First-principles data

Mg3Ta4O12F2 (C2/c), (100) facet by DFT (r2SCAN) → surface ionization energy 8.94 eV
Ga4P2AsSb (P3m1), [1-100] axis strained uniaxially by -1% by SG4 → lowest optical phonon at the zone centre (negative if imaginary) 38.00 cm⁻¹
Sc6As2P3Se (C2/m) by DFT (r2SCAN) → electrons per atom (filled shells, Sc 3d) 1.8, band centre from the Fermi level (filled shells, Sc 3d) -3.09 eV, electrons per atom (filled shells, As 4s) 1.6, band centre from the Fermi level (filled shells, As 4s) -11.04 eV, electrons per atom (filled shells, As 4p) 4.1, band centre from the Fermi level (filled shells, As 4p) -2.90 eV
LaGe5 (Immm) by DFT (r2SCAN) → rms displacement at 298 K (La, a) 0.085 Å, rms displacement at 298 K (La, b) 0.083 Å, rms displacement at 298 K (La, c) 0.097 Å, rms displacement at 298 K (Ge, a) 0.124 Å, rms displacement at 298 K (Ge, b) 0.093 Å, rms displacement at 298 K (Ge, c) 0.116 Å
CrNi15Cu4 (P4/mmm) by DFT (r2SCAN) → nearest neighbours (Ni–Cu) 2.47 Å, nearest neighbours (Ni–Ni) 2.47 Å, nearest neighbours (Cr–Ni) 2.48 Å
Ti5C4N (R-3m) by DFT (r2SCAN) → density 5.00 g/cm³, energy above competing phases 8 meV/atom, cohesive energy 7.06 eV/atom, states at Fermi level 0.20 per eV per atom
Y4Zr4PbSb3 (I4mm) by DFT (r2SCAN) → formation energy -0.87 eV per atom
Ca4Ta2O9 (P-3c1), at 300 K by DFT (r2SCAN) → median free path (heat carriers) 44 nm, median speed (heat carriers) 2.9 km/s, median lifetime (heat carriers) 14 ps
TlCuThSe3 (Cmcm), point defect Cu_Th, at the chemical potential limit most favorable to the defect by r²SCAN+rVV10 with HSE06 band edges (remark: further charges may be stable) → formation energy with Fermi level at valence band top (charge +3) 2.33 eV, formation energy with Fermi level at valence band top (charge +1) 1.86 eV, formation energy with Fermi level at valence band top (charge 0) 2.11 eV, formation energy with Fermi level at valence band top (charge -1) 2.33 eV, formation energy with Fermi level at valence band top (charge -2) 3.12 eV, formation energy with Fermi level at valence band top (charge -3) 3.97 eV
Ca8Al2Ge (Immm) by DFT (r2SCAN) → states at the Fermi level per eV per atom of its element (Ca 3d) 0.31, states at the Fermi level per eV per atom of its element (Al 3p) 0.11, states at the Fermi level per eV per atom of its element (Ge 4s) 0.008, states at the Fermi level per eV per atom of its element (Ge 4p) 0.086
La2NiCoO6 (R-3) by r²SCAN+U → effective density of valence states at 300 K 6.4e+19 per cm³, distance to the next valence band of its spin 0.03 eV, distance to the valence top of the other spin 0.58 eV
ScZn2SbO6 (R3) by PBEsol+U → mean electronic relative permittivity 4.464, long-wavelength refractive index (mean over directions) 2.113, birefringence (extraordinary less ordinary index) -0.022
C16H14N4NiO6S4 (P-1) by r²SCAN+rVV10 → mean Bader charge (Ni) 0.57 e, mean Bader charge (C) 0.41 e, mean Bader charge (O) -1.05 e, mean Bader charge (N) -0.98 e, mean Bader charge (H) 0.26 e, mean Bader charge (S) -0.14 e
Rb2In2Sb3 (P21/c) by r²SCAN+rVV10 → volume 36.6 Å³ per atom; vs measured: volume = 36.50 Å³/atom (293 K, diffraction)
La2ScTaO7 (Imma), holes by r²SCAN with spin–orbit coupling → Seebeck coefficient at 300 K (doping 1e+18 per cm³) 630 μV/K, Seebeck coefficient at 300 K (doping 1e+19 per cm³) 432 μV/K, Seebeck coefficient at 300 K (doping 1e+20 per cm³) 242 μV/K, Seebeck coefficient at 300 K (doping 1e+21 per cm³) 88 μV/K
YPt2Ga (P63/mmc) by DFT (r2SCAN) → bulk modulus 141 GPa
Pd2B/AlN(0001) by DFT (r2SCAN) → interface energy 1.80 J/m²
KSn(SO4)F (P-1), electrons by HSE06 with spin–orbit coupling → Seebeck coefficient at 900 K (doping 1e+18 per cm³) -765 μV/K, Seebeck coefficient at 900 K (doping 1e+19 per cm³) -567 μV/K, Seebeck coefficient at 900 K (doping 1e+20 per cm³) -369 μV/K, Seebeck coefficient at 900 K (doping 1e+21 per cm³) -175 μV/K
B19 MoPt, +1.2% [010]/[001] shear strain by hybrid DFT (HSE06) (remark: without LO-TO splitting) → highest zone-center phonon 230 cm⁻¹
Na2LiScCl6 (R3) by hybrid DFT (HSE06) → computed least direct gap 5.67 eV, computed band gap with spin-orbit coupling 5.60 eV
CrCo5 (Amm2) by r²SCAN with spin–orbit coupling → magnetic anisotropy constant 0.38 MJ/m³, magnetic anisotropy energy 0.026 meV per magnetic atom, magnetic anisotropy field 0.92 T, magnetic hardness parameter 0.67, bound on the energy product 209 kJ/m³, spin magnetisation 1.03 T
Ag2HgGeS4 (I-42m), point defect Cr_Ge by r²SCAN with HSE06 band edges → emission width at 300 K (electron capture at charge +1) 0.25 eV
antifluorite Na2Te by DFT (r2SCAN) → shear modulus 12 GPa, Young's modulus 31 GPa
HfPdAgAl (F-43m) by DFT (r2SCAN) → volume 16.9 Å³ per atom
Y2In3UTe6 (C2/m) by r²SCAN+rVV10 → energy above hull 36 meV/atom, cohesive energy 4.14 eV/atom, density 6.24 g/cm³, formation energy with spin-orbit coupling -0.987 eV/atom
LaAu2In (Pmmn) by DFT (r2SCAN) → elastic constant (C11) 125 GPa, elastic constant (C12) 73.3 GPa, elastic constant (C13) 74.4 GPa, elastic constant (C22) 106 GPa, elastic constant (C23) 58.8 GPa, elastic constant (C33) 78.0 GPa
CsSc(SO4)2 (P-3m1) by DFT (r2SCAN) → electrons per atom (filled shells, Cs 5p) 6.0, band centre from the valence band top (filled shells, Cs 5p) -5.31 eV, electrons per atom (filled shells, Sc 3d) 1.2, band centre from the valence band top (filled shells, Sc 3d) -4.07 eV, electrons per atom (filled shells, S 3p) 1.2, band centre from the valence band top (filled shells, S 3p) -6.04 eV
HfNiAuAl (P-3m1) by r²SCAN-L (remark: doubtful: it includes the strain energy of another functional's geometry) → formation energy -0.55 eV per atom
MnScIrO6 (P-31c) by hybrid DFT (HSE06) → computed band gap 0.00 eV
LaRuIr2Ga4 (R-3m) by DFT (r2SCAN) → interband ε2 (0.5 eV) 32, interband ε2 (0.75 eV) 32, interband ε2 (1 eV) 25, interband ε2 (1.25 eV) 30, interband ε2 (1.5 eV) 26, interband ε2 (2 eV) 15
C4H10O (P1) by r²SCAN+rVV10 → elastic constant (C11) 29.0 GPa, elastic constant (C12) 6.0 GPa, elastic constant (C13) 5.7 GPa, elastic constant (C22) 17.1 GPa, elastic constant (C23) 12.1 GPa, elastic constant (C33) 16.8 GPa
2H-SnS2 (P-3m1) by phonons at Γ and the response to a field (r²SCAN+rVV10) → static permittivity, as AMSET was given it 13.1, polar phonon's effective energy 39 meV